Simulation summary

Task: estimate the Boltzmann equation in r2SCAN result for chalcopyrite CuAlSe2 (I-42d) (temperature: 300).
Answer: average κL at room temperature (BTE, r2SCAN) 5.74 W/(m K), lowest directional κL at room temperature (r2SCAN) 5.55 W/(m K), lattice thermal conductivity anisotropy ratio κ_max/κ_min at room temperature (BTE, r2SCAN) 1.10, mean relative phonon linewidth at room temperature (BTE, r2SCAN) 1.75 % and fraction of the phonon thermal conductivity carried by interband tunneling at room temperature (r2SCAN BTE) 1.95 %

Task: estimate the r²SCAN result for GaMoAs (#129).
Answer: formation energy from the elements -0.27 eV atom⁻¹

Task: estimate the r2SCAN+rVV10 result for IrTe2 (P-3m1).
Answer: Ir 5d electron count per atom (filled states) 8.1, mean energy of the filled iridium 5d states measured from the Fermi level -2.70 eV, Te 5s electron count per atom (filled states) 1.8, mean energy of the filled tellurium 5s states measured from the Fermi level -11.57 eV, Te 5p electron count per atom (filled states) 4.0 and mean energy of the filled tellurium 5p states measured from the Fermi level -3.44 eV

Task: estimate the r2SCAN with HSE06 band edges result for Sm on Al's site in Al2AsP (P-4m2) (remark: 4f levels left out).
Answer: ε(+/0) − Ev 0.04 eV and Ec − ε(+/0) 1.88 eV

Task: estimate the r²SCAN result for amorphous Ta62B26N6Nb6 (remark: a learned potential made the glass).
Answer: harmonic specific heat at 100 K 0.105 J/g·K, harmonic specific heat at 150 K 0.133 J/g·K, harmonic specific heat at 200 K 0.152 J/g·K, harmonic specific heat at 250 K 0.165 J/g·K, harmonic specific heat at room temperature 0.174 J/g·K and harmonic specific heat at 400 K 0.185 J/g·K

Task: estimate the LDA result for K2LaYTe4 (P2/m).
Answer: formation energy from the elements -1.44 eV atom⁻¹

Task: estimate the r²SCAN result for Ti4Pd2Zn (R-3m).
Answer: average Ti Bader charge 0.74 e, average Pd Bader charge -1.41 e and average Zn Bader charge -0.14 e

Q: What does PBEsol with spin–orbit coupling give for HfY2N3 (#164)?
A: The ΔSC is 0.037 meV, the λL is 44 nm, the ξ is 3600 nm, the electronic specific heat coefficient γ including electron-phonon enhancement is 3.5 mJ/(K² mol of formula units), the spin-summed density of states at the Fermi energy is 0.18 per eV per atom and the plasma frequency is 5.3 eV.

Task: estimate the r2SCAN+rVV10 with HSE06 band edges result for cubic VIr3(110) on an orthorhombic LaCrO3(001) substrate (remark: this method failed a lab check: a barrier's change between two metals on one substrate).
Answer: electron injection barrier 2.45 eV and hole injection barrier 1.96 eV

Measurements on Bi3S3O2 (I4/mmm) find a volume of 20.31 Å³/atom (diffraction).
Task: estimate the rVV10 result for Bi3S3O2 (#139).
Answer: volume per atom 21.6 Å3/atom

Q: What does r²SCAN give for Ca3SiO5 (tricalcium silicate) (#186)?
A: The highest linear electro-optical (Pockels) coefficient is 1.90 pm/V, the largest EO figure of merit n³r is 9.93 pm/V and the maximum n³r/ε with ε along the applied field is 0.73 pm/V.

Task: estimate the r2SCAN+rVV10 with HSE06 band edges result for As on Se's site in Mg2P2Se6 (R-3) (in the growth that favours it most).
Answer: defect formation enthalpy with the Fermi energy at midgap 1.24 eV

Q: What does r2SCAN+rVV10 give for RbTmS2 (R-3m)?
A: The electron DOS effective mass is 1.3 m_0, the NC (300 K) is 3.7e+19 cm⁻³, the spacing of the two lowest CBs is 2.56 eV, the hole effective mass mp* is 0.85 m_0, the mdh* is 1.7 m_0 and the effective density of states at the valence band edge at room temperature is 5.8e+19 cm⁻³.

Task: estimate the r2SCAN+rVV10 result for HgPb3Cs2Br8 (#160).
Answer: Bader volume averaged over Cs sites 40.4 Å3, Bader volume averaged over Pb sites 25.5 Å3, Bader volume averaged over Hg sites 47.0 Å3 and Bader volume averaged over Br sites 42.7 Å3

Q: What does r²SCAN give for V2Hf2C3 (#12)?
A: The volume per atom is 12.1 Å3/atom.

Q: What does GGA-PBEsol give for RuTiHf2N4 (#10)?
A: The volume per atom is 10.5 Å3/atom.

Task: estimate the r²SCAN result for Ga21Ni10Y4 (#12).
Answer: bulk modulus 118 GPa

Q: What does r2SCAN+rVV10 with HSE06 band edges give for a cubic BAs(110)/monoclinic HfSe3(001) heterostructure?
A: The valence-band offset (film minus the substrate) is 0.25 eV and the conduction-band offset (film minus the substrate) is 1.18 eV.

Q: What does r2SCAN+rVV10 give for ZrN2O5 (#2)?
A: The theoretical density is 3.28 g/cm3, the formation energy ΔEcp relative to the most competing phases is 54 meV atom⁻¹ and the crystal binding energy relative to isolated atoms is 5.24 eV atom⁻¹.

Q: What does r²SCAN give for Al4AuPd3Sr2 (#115)?
A: The NN Pd–Al separation is 2.56 Å, the NN Au–Al separation is 2.57 Å and the NN Sr–Pd separation is 3.36 Å.

Q: What does r²SCAN give for Cr2GaBiS6 (#11)?
A: The formation energy from the elements is -0.84 eV atom⁻¹.

Task: estimate the r2SCAN+SOC result for Mo2CrNa3O6 (#12) (remark: not the ground state).
Answer: largest local magnetic moment (spin contribution) 2.674 μB and maximum on-site orbital magnetic moment (absolute value) 0.023 μB

Q: What does r²SCAN give for Sm-type yttrium?
A: The interband imaginary permittivity ε″ at 3 eV is 11 and the interband imaginary permittivity ε″ at 5 eV is 3.4.

Task: estimate the r2SCAN+U result for SnFeLaSrO6 (#7).
Answer: computed direct gap Eg^dir 2.80 eV and computed energy gap including spin-orbit interaction 2.77 eV